First-principles data

Formula	Space group	System	experiment	Theory	Calculated band gap [eV]
Sb4Br3	P-1	-	-	r²SCAN+D4	1.26
TiOsGe	Ima2	-	-	DFT (r2SCAN)	0.00
AgSnF7	P-1, triclinic	-	-	hybrid DFT (HSE06)	3.06
LiBC	P6_3/mmc, hexagonal	-	-	DFT (r2SCAN)	1.09
O3-NaScO2	-	-	-	GW (G₀W₀@PBEsol)	6.50
CsFePdF6	F-43m, cubic	-	-	r²SCAN+U	2.14
Cs2Hg3Te2O10	C2/m	-	-	hybrid DFT (HSE06)	2.10
CsYSiS4	P2_12_12_1, orthorhombic	-	CsYSiS4 (orthorhombic): band gap = 3.8 eV	HSEsol	3.86
Ca2NF	I4_1/amd, tetragonal	-	-	DFT (r2SCAN)	2.22
α-PbF2	Pnma	-	PbF2 (phase not stated): band gap = 5.8 eV (300 K)	hybrid DFT (HSE06)	5.67
Mn3Cl8	P2, monoclinic	-	-	r²SCAN+rVV10	0.20
LiMnP	P4/nmm, tetragonal	-	-	hybrid DFT (HSE06)	1.51
KPb3BiO5	P4/nmm, tetragonal	-	-	hybrid DFT (HSE06)	1.50
cubic AlP	-	-	band gap = 2.42 eV (cubic)	B3PW91	2.87
PtBr2	Pnnm, orthorhombic	-	-	hybrid DFT (HSE06)	2.05
InSnF3	P2_1/c, monoclinic	-	-	hybrid DFT (HSE06)	2.57
half-Heusler HfNiSn	F-43m, cubic	at 12 GPa	HfNiSn (F-43m): band gap = 0.49 eV (roughly, above 200 K, from the activation of conduction, on a single crystal)	GW (G₀W₀@PBE)	0.99
bcc In	-	-	In (I4/mmm): band gap = 0 eV (a metal, no gap)	DFT-PBE	0.00
BaBe2(PO4)2	C2/c, monoclinic	-	-	DFT (r2SCAN)	6.22
Li2CrN2	Ibam, orthorhombic	-	-	DFT (r2SCAN)	0.69
antifluorite Li2Se	Fm-3m	+1% biaxial strain in the (111) plane	-	PBE0	4.85
tetragonal LaNbO4	-	-	LaNbO4 (monoclinic fergusonite, C2/c): band gap = 4.35 eV (powder, UV-vis diffuse reflectance)	PBE0	6.65
Ac3SbS3	R3c	-	-	hybrid DFT (HSE06)	1.28
VO2(ClO2)	Cc, monoclinic	-	-	r²SCAN+rVV10	1.73
LiAs2O3Cl	Cm, monoclinic	-	-	hybrid DFT (HSE06)	4.90
CdZnS2	P-4m2, tetragonal	at 2 GPa	-	DFT-PBEsol	1.45
RbAuH2	P6_3/mmc, hexagonal	-	-	hybrid DFT (HSE06)	3.91
WMo2Se4S2	P3m1	-	-	DD-r²SCANH with spin-orbit coupling	1.04
Ga2AlSb3	I-4m2, tetragonal	-	-	HSE06@PBE	0.99
Sr3Hg2	P4/mbm, tetragonal	-	-	r²SCAN+rVV10	0.00
Li8UP	Cmcm	-	-	DFT (r2SCAN)	0.00
Bi2Sb4Te9	-	free-standing 2D crystal	-	hybrid DFT (HSE06)	1.07